{"formula": "Fe2BaF7", "sg": "No. 2", "xc": "r2SCAN+U", "formation energy per atom [eV/atom]": -3.1}
{"formula": "CoZrHf", "sg": "No. 69", "xc": "r²SCAN", "formation energy per atom [eV/atom]": -0.2}
{"formula": "MgRh5Zn4", "sg": "P4/mmm", "xc": "r²SCAN", "formation energy per atom [eV/atom]": -0.4}
{"formula": "Sn2ScKCl8", "sg": "No. 2", "xc": "r2SCAN+rVV10", "formation energy per atom [eV/atom]": -1.8}
{"formula": "In2ScFeO6", "sg": "No. 146", "xc": "r2SCAN+U", "formation energy per atom [eV/atom]": -2.3}
{"formula": "TiLu2O5", "sg": "No. 62", "xc": "r²SCAN", "formation energy per atom [eV/atom]": -3.7}
{"formula": "PbK2Br4", "sg": "No. 65", "xc": "r2SCAN+rVV10", "formation energy per atom [eV/atom]": -1.6}
{"formula": "ReW2Ta2", "sg": "No. 107", "xc": "PET-OMAD-S (machine-learned potential)", "formation energy per atom [eV/atom]": -0.2}
{"formula": "Rb2Tl3NpS6", "sg": "C2/m", "xc": "r2SCAN+rVV10", "formation energy per atom [eV/atom]": -0.9}
{"formula": "LuCo2As2", "sg": "I4/mmm", "xc": "GGA-PBEsol", "formation energy per atom [eV/atom]": -0.7}
{"formula": "D022 Pt3V", "sg": "No. 139", "expt.": "formation enthalpy = -110 kJ/mol (direct synthesis calorimetry at 1473 K)", "xc": "BEEF-vdW, with its ensemble's spread", "formation energy per atom [eV/atom]": -0.4}
{"formula": "HfAl4MgN6", "sg": "No. 8", "xc": "r²SCAN", "formation energy per atom [eV/atom]": -1.6}
{"formula": "Al2ZnMg5", "sg": "No. 63", "xc": "r²SCAN", "formation energy per atom [eV/atom]": 0.0}
{"formula": "ZnMg3O2S2", "sg": "No. 5", "xc": "LDA", "remark": "doubtful: it includes the strain energy of another functional's geometry", "formation energy per atom [eV/atom]": -1.9}
{"formula": "GaPd6Nb", "sg": "No. 123", "xc": "r²SCAN", "formation energy per atom [eV/atom]": -0.5}
{"formula": "Sn2La4O", "sg": "No. 11", "xc": "r²SCAN", "formation energy per atom [eV/atom]": -1.5}